Computed values

When lithium azide [I4/mcm, #140] is calculated with optPBE-vdW, the lowest optical-branch frequency at the BZ center (negative for an imaginary mode) is -114.7 cm^-1. When Cmcm CaAg(001) on I4/mmm Ba2ZrO4(001) is calculated with r2SCAN+rVV10, the shortest distance across the interface is 2.22 Å and the interface dipole potential step ΔV is 2.60 eV. We ran DFT (r2SCAN) on LaMg5P4 [P-3m1] and found that its bare Drude plasma energy is 2.59 eV, its smallest principal Drude plasma energy ħω_p is 0.26 eV, its lowest plasmon energy is 1.06 eV, its interband absorption onset energy is 1.33 eV, its width of the transparent region above the plasmon frequency is 0.27 eV and its solar absorptance at zero transmittance is 70 %. When KZnRhF6 [Imma, #74] is calculated with DFT (r2SCAN), the ΔE_hull is 16 meV atom⁻¹, the E_coh is 3.81 eV/atom and the D_calc is 3.88 g/cc. We ran DFT (r2SCAN) on FeAlSn [I4mm, #107] and found that its D_calc is 7.09 g/cc, its E_hull (compound itself excluded from the hull) is 330 meV atom⁻¹, its E_coh is 3.66 eV/atom and its density of states at the Fermi level is 0.22 per eV per atom. We ran DFT (r2SCAN) on La2MgAg4In3 [P-4m2, #115] and found that its C11 is 83.2 GPa, its C13 is 63.7 GPa, its C33 is 79.6 GPa, its C44 is 17.0 GPa and its C66 is 18.5 GPa. When a film of PrCd (100) [Pm-3m] on BaZrO3 (100) [Pm-3m] is calculated with r2SCAN+rVV10 with HSE06 band edges (remark: this method failed a lab check: a barrier's change between two metals on one substrate; 4f levels left out), the barrier height Φ_Bn is 0.197 eV and the barrier height Φ_Bp is 4.48 eV. When Zn5SeS4 [I-4m2, #119] is calculated with r2SCAN+rVV10, the maximum M_2 (longitudinal acoustic mode) is 2.42 10⁻¹⁵ s³/kg, the largest Brillouin scattering figure of merit n⁷p²/ρv is 66.0 10⁻⁹ m² s/kg, the pressure coefficient of the mean refractive index is 0.01 10⁻³ per GPa and the stress-optical constant C_max is 19.67 per TPa. We ran sX-LDA on a (001)-oriented aluminum(III) oxide surface [C2/c, #15] (11.6 Å film) and found that its surface ionization energy is 7.7 eV. We ran DFT (r2SCAN) on Sr2FeIr4Ge3 [P-4m2, #115] (+0.75% uniaxial strain along [110]) and found that its magnetic moment per atom is 0.4 μB per atom. When Sc3Co8Ni12P6 [Fm-3m, #225] is calculated with DFT (r2SCAN), the highest magnetic moment on any atom is 0.69 μ_B, the saturation magnetic polarisation J_s is 0.18 T, the absolute value of the spin polarization at E_F is 58 % and the magnetic energy difference ΔE = E_other − E_FM (lowest-energy other order) is 12 meV per magnetic atom. We ran r2SCAN+SOC on free carriers (electrons) in cobalt triphosphide [Im-3, #204] (remark: The undoped crystal's own electrons and holes change the coefficient by 10 μV/K or more up to 10²⁰ per cm³ at 300 K, up to 10²¹ at 600 K and up to 10²¹ at 900 K, and the second set's often at heavier doping and lower temperature too. Those values, of which some even have their sign reversed, hang on the overlap, and on giving electrons and holes the same relaxation time. r2SCAN can close a real gap. HSE06 gives these bands a gap of 0.17 eV) and found that its 300 K Seebeck coefficient when doped to 1e+18 carriers per cubic centimeter is -6 μV K⁻¹, its 300 K Seebeck coefficient when doped to 1e+19 carriers per cubic centimeter is -30 μV K⁻¹, its 300 K Seebeck coefficient when doped to 1e+20 carriers per cubic centimeter is -151 μV K⁻¹ and its 300 K Seebeck coefficient when doped to 1e+21 carriers per cubic centimeter is -101 μV K⁻¹. When MnPd2Pb [Fm-3m, #225] (-1.2% biaxial strain in the (001) plane) is calculated with PET-OMat-S (machine-learned potential) (remark: without LO-TO splitting), the maximum zone-center phonon frequency (no LO-TO splitting) is 148 cm^-1. We ran DFT (r2SCAN) on HoNi4Au [F-43m] and found that its shear modulus G is 74 GPa and its tensile modulus is 194 GPa. Measurements on MnSc2Se4 (Fd-3m) find an ordered moment of 3.57 μB (for Mn, 1.25 K, neutron powder diffraction) and a saturation moment per atom of 0.6786 μB (single crystal, in a saturating field, 0.5 K, pulsed-field magnetization to 23 T). When spinel MnSc2Se4 is calculated with r2SCAN+rVV10, the highest magnetic moment on any atom is 4.28 μ_B, the saturation magnetic polarisation J_s is 0.00 T and the magnetic energy difference ΔE = E_other − E_FM (lowest-energy other order) is -5.7 meV per magnetic atom. We ran DFT (PBEsol) on CaNi2Pd2Ga6 [Amm2, #38] and found that its formation energy from the elements is -0.5 eV/atom. We ran DFT (r2SCAN) on Ni2Pt [Pm, #6] and found that its orbital-resolved DOS at E_F for Ni 3d (eV⁻¹ per Ni atom) is 1.27 and its orbital-resolved DOS at E_F for Pt 5d (eV⁻¹ per Pt atom) is 0.55. When RbK4Br5 [Immm, #71] is calculated with r2SCAN+rVV10, the calculated minimum direct energy gap is 4.99 eV. When CaCu4Zn4 [I4/m, #87] is calculated with DFT (r2SCAN), the bare Drude plasma energy is 5.95 eV, the smallest principal Drude plasma energy ħω_p is 5.42 eV, the lowest plasmon energy is 11.24 eV, the Q_LSP (−ε′/ε″) at 633 nm is 1.6, the solar absorptance at zero transmittance is 24 % and the visible light transmission (VLT) through a 10 nm film is 41 %. When Sc2(SeO3)2(SeO4) [P2_1/c, #14] is calculated with hybrid DFT (HSE06), the calculated minimum direct energy gap is 5.73 eV. When Cmcm Gd3NbO7(010) on P42/nmc ZrO2(001) is calculated with r2SCAN+rVV10, the ideal work of separation is 1.85 J/m², the shortest distance across the interface is 2.10 Å and the interface dipole potential step ΔV is 0.232 eV. We ran r2SCAN+U on Rb2Co(H2P2O7)2·2H2O [P-1, #2] and found that its depth of the other spin channel's band edge below the valence band maximum is 0.57 eV and its fully spin-polarised energy range at the bottom of the conduction band is 0.87 eV. We ran r2SCAN+rVV10 on Ba2Ca2BiSbS [I4mm] and found that its hole effective mass m_h* in the (001) plane is 0.39 m_e and its hole effective mass along the c axis is 0.68 m_e. We ran SCAN on scheelite-type barium tungsten oxide [I4_1/a, #88] and found that its isotropic shear modulus is 28.0 GPa, its isotropic Young's modulus is 73.3 GPa, its ν_iso is 0.309, its elastic stiffness coefficient c11 is 104 GPa, its elastic stiffness coefficient c12 is 58.5 GPa and its elastic stiffness coefficient c13 is 43.7 GPa. We ran DFT (r2SCAN) on barium orthotellurate [P2_1/c, #14] and found that its highest polar LO phonon frequency is 682 cm^-1. We ran hybrid DFT (HSE06) on scandium oxysulphide [P-3m1, #164] and found that its calculated band gap is 3.2 eV. We ran r2SCAN+rVV10 on Ba4SrTe5 [R-3m, #166] (at 300 K) and found that its upper cut-off frequency enclosing 50% of the integrated spectral thermal conductivity κ(ω) is 52 cm^-1 and its upper cut-off frequency enclosing 90% of the integrated spectral thermal conductivity κ(ω) is 87 cm^-1. When TaMoSe4 [Cm, #8] is calculated with BEEF-vdW (remark: doubtful: it includes the strain energy of another functional's geometry), the formation energy from the elements is -0.7 eV/atom. When PuTcF7 [P2_1, #4] is calculated with DFT (r2SCAN), the unsigned on-site spin magnetic moment (Pu, w/ SOC) is 4.15 μ_B, the unsigned on-site spin magnetic moment (Tc, w/ SOC) is 1.65 μ_B and the net spin magnetisation including spin-orbit coupling is 1.86 μB per formula unit. When iron titanium trioxide [P-1, #2] is calculated with r2SCAN+U, the formation energy of a surface O vacancy is 5.66 eV. When Pb2TeS [P4/mmm, #123] is calculated with WC, the formation energy from the elements is -0.5 eV/atom. When TlMnCl3 [Pnma] is calculated with r2SCAN+SOC, the anisotropy constant K is 0.0016 MJ/m³ and the MCA energy is 0.0013 meV per magnetic atom.